Formula & Symmetry & System & expt. & Method & Remark & Result \\
\hline
orthorhombic BaP$_{10}$ & Cmc2$_1$ & vacancy on the P sublattice, Wyckoff position 4a at (0, 0.45, 0.94), chemical potentials most favourable to the defect & - & r2SCAN with HSE06 band edges & further charges may be stable & formation energy with Fermi level at valence band top (charge +1) -0.07 eV; formation energy with Fermi level at valence band top (charge 0) 1.59 eV; formation energy with Fermi level at valence band top (charge -1) 2.37 eV \\
tetragonal Au$_2$Tb$_5$Sb & I4/mcm & - & - & r2SCAN meta-GGA & - & reflectance (450 nm) 39 %; reflectance (550 nm) 47 %; reflectance (633 nm) 51 %; reflectance (650 nm) 53 % \\
tetragonal SnGa$_3$Au$_4$Sr$_2$ & P$\bar{4}$m2 & - & - & r2SCAN meta-GGA & - & interband ε2 (0.5 eV) 54; interband ε2 (0.75 eV) 48; interband ε2 (1 eV) 31; interband ε2 (1.25 eV) 33; interband ε2 (1.5 eV) 28; interband ε2 (2 eV) 16 \\
cubic Ga$_5$CuO$_8$ & F$\bar{4}$3m & temp. 300 K & - & r2SCAN meta-GGA & - & cubic forces at classical thermal displacements percent of harmonic 16; four phonon percent of heat carrying phonons scattering 17; tunnelling percent of conductivity 13 \\
hexagonal Sn$_3$Zn$_2$Ba & P6/mmm & - & - & DFT (PBEsol) & - & lowest optical phonon at the zone centre (negative if imaginary) 34.31 cm⁻¹ \\
orthorhombic NbCu$_2$NaS$_4$ & Ama2 & - & - & HSE06 hybrid DFT & - & theoretical band gap 2.70 eV \\
lakargiite (ZrCaO$_3$) & - & Ca on the Zr site & - & r2SCAN with HSE06 band edges & further charges may be stable & zero phonon line (electron capture at charge -1) 4.33 eV; relaxation energy (electron capture at charge -1) 1.32 eV; mean phonon energy (electron capture at charge -1) 53 meV; lower bound on the Huang Rhys factor (electron capture at charge -1) 25.0; classical barrier to nonradiative capture (electron capture at charge -1) 1.73 eV; emission peak if radiative (electron capture at charge -1) 3.02 eV \\
cubic PdFe$_3$ & Fm$\bar{3}$m & - & - & r2SCAN meta-GGA & - & net moment 2.31 μB/atom \\
rutile GeO$_2$ & P4$_2$/mnm & ε$_{biax}$ = -1.5% in the (110) plane & - & r2SCAN meta-GGA & - & strain normal to the (110) plane 0.519 % \\
monoclinic CdRbI$_2$Cl & P2$_1$/m & - & - & r2SCAN+rVV10 & - & nearest neighbours (Cd–Cl) 2.46 Å; nearest neighbours (Cd–I) 2.78 Å; nearest neighbours (Rb–Cl) 3.17 Å \\
InAs/In$_{0.25}$Al$_{0.75}$As$_{0.375}$Sb$_{0.625}$ interface, strained to InP (001) & - & - & - & HSE06 + SOC & - & electron barrier from the first layer into the second 1.16 eV; hole barrier from the first layer into the second -0.211 eV; theoretical first layer's gap 0.319 eV; theoretical second layer's gap 1.27 eV \\
SrAl2TiO6 & R32 & - & - & HSE06 hybrid DFT & - & theoretical band gap 3.04 eV \\
hexagonal AuCeGe & P6$_3$mc & ε$_{biax}$ = -0.8% in the (11$\bar{2}$0) plane & unstrained AuCeGe (P63mc): ordered moment = 1.1 μB (for Ce, neutron powder diffraction) & r2SCAN meta-GGA & - & spin polarisation near the Fermi level 96.33 %; largest spin moment on one atom 0.757 μB \\
Hf4ZrN5 & I4/m & - & - & r2SCAN meta-GGA & - & states at Fermi level with spin-orbit coupling 0.30 per eV per atom; cohesive energy with spin-orbit coupling 7.25 eV/atom \\
monoclinic Pd$_5$CoFe$_4$Ni$_4$ & Pm & - & - & SevenNet-l3i5 (machine-learned potential) & - & bulk modulus 146 GPa \\
monoclinic Al$_4$Sc$_5$ & C2/m & - & - & r2SCAN meta-GGA & - & net moment 0.00 μB/atom \\
monoclinic Mg(ClO$_3$)$_2$·2H$_2$O & P2$_1$/c & - & - & r2SCAN+rVV10 & - & field gradient Vzz (Mg) -0.93 ×10²¹ V/m²; field gradient's asymmetry (Mg) 0.24; quadrupole coupling size (Mg) 4.49 MHz; highest NQR line (Mg) 1.33 MHz; field gradient Vzz (Cl) -30.2 ×10²¹ V/m²; field gradient's asymmetry (Cl) 0.05 \\
Sc3Co2Ge3 & Cmcm & neutral Sc vacancy, site 4c at 0 0.14 0.25, Sc-rich & - & r2SCAN meta-GGA & - & unrelaxed formation energy 3.37 eV; change of net moment 0.7 μB \\
orthorhombic AuV$_3$N & Cmmm & - & - & r2SCAN meta-GGA & - & largest spin moment within a sphere 1.08 μB \\
tetragonal TiZnBaSe$_4$ & P4/nbm & temp. 600 K & - & r2SCAN+rVV10 & - & lattice thermal conductivity (a) 0.77 W/(m K); lattice thermal conductivity (b) 0.77 W/(m K); lattice thermal conductivity (c) 1.3 W/(m K) \\
Mg3MoO6 & R3 & at 300 K & - & r2SCAN meta-GGA & - & lattice thermal conductivity 6.5 W/(m K); isotopically pure lattice thermal conductivity 6.6 W/(m K); lattice thermal conductivity in 100 nm grains 4.5 W/(m K); lattice thermal diffusivity 2.2 mm²/s; isochoric heat capacity 2.92 MJ/(m³ K); heat capacity weighted anharmonic linewidth percent of frequency 2.0 \\
orthorhombic Cu$_4$OF$_5$ & Pmn2$_1$ & - & - & r2SCAN meta-GGA & - & nearest neighbours (Cu–O) 1.90 Å; nearest neighbours (Cu–F) 1.95 Å \\
tetragonal Co$_4$NdB$_4$ & P4$_2$/n & - & - & r2SCAN meta-GGA & - & energy of formation -0.39 eV/atom \\
tetragonal Co$_2$KS$_2$ & I4/mmm & - & - & DFT (PBEsol) & doubtful: it relaxed to a cell whose proportions differ from the given one's by over 8% & volume 16.7 Å³/atom \\